First-principles data

With r2SCAN, we obtain for Ba4N2Se (P2/m, no. 10) a magnetization M of 0.0 Bohr magnetons per atom. With r²SCAN+rVV10, we obtain for β-GaS (P6_3/mmc, no. 194) an interlayer sliding barrier of 1.35 meV Å⁻² and a sliding barrier ΔE_slide (larger value if there are two inequivalent gaps) of 1.35 meV Å⁻². Calculations on the Ca2GaON(111) surface (P4/nmm, no. 129) with r2SCAN yield a surface formation energy of 0.8 J/m^2. Calculations on ScGaN2 (P3m1, no. 156) (-3% (0001) biaxial strain) with PET-OMat-S (machine-learned potential) yield a strain energy of 19.19 meV per atom and a mean in-plane stress σ∥ (positive = tensile) of -8.222 GPa. With r2SCAN, we obtain for Sr4Fe4O11 (P4/mmm, no. 123) (remark: the magnetic order is undecided) a maximum local magnetic moment of 3.47 μB, a spontaneous magnetization of 0.00 T, a spin polarization ratio at the Fermi energy (absolute value) of 0.0 % and a magnetic energy difference ΔE = E_other − EFM (lowest-energy other order) of -1 meV per magnetic atom. Measurements on Sr4Fe4O11 (Cmmm) find an ordered moment of 3.55 μB (for Fe, the largest, as the other Fe site stays paramagnetic). With PBEsol, we obtain for Pb5S2Se2Te (I4mm, no. 107) (ordered I4mm structure with 20% unlike-atom pairs) an a of 4.320 Å, a unit cell dimension c of 30.65 Å, a mass density of 8.045 g/cm³ and an average nearest-neighbour interatomic distance of 2.920 Å. With self-consistent phonons (a learned potential corrected by r²SCAN, on DFT's structure as the potential relaxed it when warm), we obtain for Ba3TaCuAs4 (P2_12_12_1, no. 19) (temperature: 300) a static ω_min in the supercell (SCPH, r2SCAN-corrected ML potential, T = 300 K) of 23 cm^-1, a lowest static phonon frequency among unit-cell-doubling modes at 300 K from SCPH using an r²SCAN-corrected interatomic potential of 23 cm^-1, a static frequency of the lowest-lying zone-centre optic mode at 300 K by SCPH with an interatomic potential corrected to the r2SCAN level of 39 cm^-1, a static frequency of the softest zone-centre optic mode, when that mode is polar, from SCPH at 300 K using an r²SCAN-corrected interatomic potential of 39 cm^-1, a degree of anharmonicity at 300 K (SCPH, machine-learned potential corrected to r2SCAN) of 0.23 and a volume at 300 K from SCPH with an r2SCAN-corrected machine-learned potential of 29.61 Å^3/atom. With PBE+D3(BJ), we obtain for Ti on the Sn site (TiSn) in SnPtS3Se (Pm, no. 6) (substitution level 1/4) an a of 5.382 Å, a unit cell dimension b of 3.650 Å, a unit cell dimension c of 6.213 Å, an average nearest-neighbor distance at the 6-coordinate dopant site of 2.489 Å and a relative variation of the volume per atom of -2.242 %. With r2SCAN, we obtain for CaBeF4 (Cmcm, no. 63) a magnetization M of 0.0 Bohr magnetons per atom. With PBEsol+DMFT at 600 K with a fixed double counting, we obtain for Y2Co11Ni6 (R-3m, no. 166) (double counting: fixed, kelvin: 600) a proportion of states on the magnetic ions at the poorer edge of the DMFT band gap, defined as 0 if the gap is absent or set by a broad band of 0.0 %. With PBEsol, we obtain for ScCu2Si2 (I4/mmm, no. 139) a phonon-limited electrical resistivity at 300 K in the lowest-resistivity direction of 9.37 micro-ohm cm, a resistivity anisotropy ρ_max/ρ_min of 1.12 and a 300 K nanowire resistivity for a square cross section 8 nm on a side of 31.9 micro-ohm cm. Calculations on CaAu2Si2 (I4/mmm, no. 139) with r2SCAN yield a lowest principal value of ρe-ph at 300 K from the r2SCAN functional of 10.26 micro-ohm cm.